According to SOGGA, Ruddlesden-Popper Ba2ZrO4 (space group I4/mmm) (at 3 GPa) has a volume per atom of 16.1 Å3/atom. When Ba2ZrO4 (I4/mmm) at ambient pressure is measured, the volume is 17.16 Å³/atom (diffraction).
At the r2SCAN with HSE06 band edges level, V on Zn's site in Zn3BeSe4 (space group I-42m) (site 4d at 0 0.5 0.25, in the growth that favours it most) shows a formation energy with the Fermi level at midgap of 1.24 eV.
At the r2SCAN+rVV10 level, monoclinic CoGe(001) on a marcasite-type NiSb2(110) substrate shows a minimum atom–atom distance between film and substrate of 2.40 Å.
According to HSE06, Ta3VO10 (space group P1) (remark: doubtful: it includes the strain energy of another functional's geometry) has a ΔH_mix relative to Ta2O5 (C2/c) and V2O5 (C2/c) of 19.64 meV/atom.
At the r2SCAN level, Mg2ZnSb2 (space group #72) (evaluated at temperature T = 300 K) (remark: metallic, and in good metals electrons carry most of the heat; the lattice part leaves out scattering by electrons, so may be too high) shows an a-axis lattice thermal conductivity of a single 100 nm grain of 1.1 W m⁻¹ K⁻¹, a b-axis lattice thermal conductivity of a single 100 nm grain of 0.72 W m⁻¹ K⁻¹ and a κL along c in a single 100 nm grain of 1.1 W m⁻¹ K⁻¹.
At the r2SCAN+U level, CaMn2(P2O7)2 (space group P1) shows a shear modulus μ of 24.6 GPa, a Young's modulus of 63.3 GPa, a Poisson ratio of 0.29, a ρ of 2.75 g/cc, a bulk modulus (K) of 45.9 GPa and a universal anisotropy index A^U of 1.6.
At the r2SCAN level, Zr2TaMn (space group #99) shows a Ta–Mn nearest-neighbor distance of 2.61 Å, a Zr–Mn nearest-neighbor distance of 2.79 Å and a Zr–Ta nearest-neighbor distance of 3.05 Å.
According to r2SCAN, La2Zn4Ga3Si (space group #115) has a bulk elastic modulus of 80 GPa.
At the r2SCAN with HSE06 band edges level, La on Ca's site in Ca2Pt3O8 (space group R-3m) (remark: further charges may be stable) shows a (1+/0) donor level above the valence band of 1.94 eV and a (1+/0) donor level below the conduction band of 0.97 eV.
According to r2SCAN, Co2AlSi3 (space group #224) has a ρ of 4.88 g/cc, an energy above the convex hull of competing phases of 41 meV/atom, an E_coh of 4.88 eV per atom and an electronic density of states at the Fermi level N(EF) of 0.38 per eV per atom.
According to r2SCAN+rVV10 shifted to the HSE06 gap, C15H14N2O6 (space group #2) has a refractive index at 589 nm in a direction 49° from the b axis of 1.59, a refractive index at 589 nm in a direction 25° from the a axis of 1.88 and a principal refractive index at 589 nm (axis inclined 30° to c) of 1.94.
At the r2SCAN+rVV10 with HSE06 band edges level, an α2-Ti3Al(0001) contact on tetragonal LaOF(100), fit 2 (remark: this method failed a lab check: a barrier's change between two metals on one substrate) shows an Ec − EF at the interface of 1.95 eV and an EF − Ev at the interface of 4.44 eV.